First-principles data

r²SCAN predicts that scheelite-type calcium tungstate has a density of 6.14 g/cm³, an energy above competing phases of -130 meV/atom and a cohesive energy of 6.43 eV/atom. Experimentally, it has a density of 6.06 g/cm³ (scheelite, 298 K). r2SCAN+U gives KV3O5 (space group P2_1, monoclinic) a density of 4.24 g/cm³ and an energy above competing phases of 12 meV/atom. SevenNet-l3i5+D3(BJ) (machine-learned potential) gives a sheet of GeSSe (two layers, parallel, Se over Se) a binding energy of the two layers of 0.347 J/m². r2SCAN+rVV10 predicts that Cs2Ag2F5 (space group P4/mmm, tetragonal) has a volume of 19.2 Å³ per atom. MACE-MPA-0 (machine-learned potential) gives NaNCO (space group R3m, rhombohedral) (biaxial ε∥ = -0.75%, (0001) plane) a volume of 14.9 Å³ per atom. Measurements on unstrained NaNCO (R3m) find a volume of 13.93 Å³/atom (diffraction). VASP (PBEsol) predicts that V Σ3(112) with S has a boundary energy of -0.172 J/m², a segregation energy of -0.439 eV per solute, a segregation energy of the least bound solute of -0.439 eV and a boundary expansion of 0.421 Å. r2SCAN+rVV10 gives Y2BiO2 (space group I4/mmm, tetragonal) a volume of 19.9 Å³ per atom. HSEsol predicts that KCuZrS3 (space group Cmcm, orthorhombic) has a theoretical band gap of 1.45 eV. Measurements on it find a band gap of 1.4 eV (powder, diffuse reflectance). r²SCAN gives zinc-blende SnGe a Poisson's ratio (Hill average) of 0.229, a longitudinal speed of sound in a polycrystal of 4.315 km/s, a transverse speed of sound in a polycrystal of 2.558 km/s and an elastic Debye temperature of 275.2 K. r²SCAN gives Ba2SbTe (space group P2_1/c, monoclinic) (treated as non-magnetic) a density of 5.10 g/cm³ and a cohesive energy of 3.81 eV/atom. LDA gives AuAg2Sb (space group P3m1) a volume of 18.7 Å³ per atom. HSE06 predicts that LuAsO4 (space group I41/amd) has a volume of 12.7 Å³ per atom. As measured, it has a volume of 12.53 Å³/atom (diffraction). VASP (PBEsol with hybrid band edges) gives SnS, doped with 10^20.2 cm⁻³ Na, grown at 550 °C with anion share 1 a log10 of the holes per cm³ of 20.20, a log10 of the solubility per cm³ of 20.32 and a supersaturation of -0.0547 eV. PBEsol gives MgHgS2 (space group P-4m2, tetragonal) a bulk modulus of 59 GPa. r2SCAN+D3(BJ) predicts that Bi5AsSe4Te5 (space group P3m1) (remark: doubtful: the gap is so narrow that the bands may be inverted) has a hole mass (harmonic mean over directions) of 0.266 m_e. r2SCAN, with polar phonons by Feynman's polaron predicts that Rb5BrF4 (space group R-3m) has a mass of the electrons' large polaron of 1.354 mₑ. r²SCAN gives La2Rh4P3 (space group I-4m2, tetragonal) a magnetic moment of 0.00 μB per atom. r2SCAN+U+rVV10 predicts that KNaMn2O4 (space group P2_1/m, monoclinic) has a largest atomic moment of 3.31 μB, a magnetisation of 0.00 T and a lead of parallel spins over the best other order of -67 meV per magnetic atom. r²SCAN gives hollandite-type KCr4O8 a density of 4.47 g/cm³, an energy above competing phases of -2 meV/atom, a cohesive energy of 5.16 eV/atom and a states at Fermi level of 0.24 per eV per atom. r²SCAN predicts that V6PtAu (space group Pm-3, cubic) has a formation energy of -0.30 eV per atom. PBE gives Cu3Au-type Pt3In a bulk modulus of 195 GPa. r²SCAN predicts that Na2MgTiS4 (space group Pc, monoclinic) has a magnetic moment of 0.00 μB per atom. PBE gives 2H-aluminum nitride (biaxial ε∥ = -2%, (0001) plane) a theoretical smallest direct gap of 4.389 eV. Measurements on unstrained AlN (adamantine, P63mc) find a band gap of 6.2 eV (300 K). Boltzmann equation in r2SCAN+U predicts that CdNiF6 (space group P312, trigonal) (temperature: 300) has a mean lattice thermal conductivity at 300 K by the Boltzmann equation in r2SCAN of 2.41 W/(m K).